Simulation summary

| Compound | Symmetry | Case | Method | Remark | Result | observed |
|---|---|---|---|---|---|---|
| LiNaSO₄ | I4̄ | - | r²SCAN+D3(BJ) | - | lowest zone-centre optic mode frequency (negative when imaginary) 104.5 1/cm; ε_∞ (isotropic average) 2.083; mean long-wavelength refractive index 1.443; birefringence Δn (n_e − n_o) 0.002 | LiNaSO4 (P31c): refractive index 1.495 (powder, at 589 nm, along c, grain immersion in white light) |
| ZrSi₂(001) deposited on ZrS₂(0001) | - | - | r²SCAN+rVV10 | this method failed a lab check: work of separation | W_sep 0.68 J m⁻² | - |
| Ba₄TiN₄ | P1̄ | substitutional C impurity at the N site (C_{N}), Wyckoff 2i, x = 0.08, y = 0.64, z = 0.14, at equilibrium with the decomposition phases | r²SCAN with HSE06 band edges | - | formation energy with the Fermi level at midgap 4.54 eV | - |
| Ni₅Ag₃ | Cmmm | - | r²SCAN | - | Ni 3d orbital occupancy per atom 8.9; band center ε_3d − E_F of occupied Ni states -1.53 eV; Ag 4d orbital occupancy per atom 9.8; band center ε_4d − E_F of occupied Ag states -5.20 eV | - |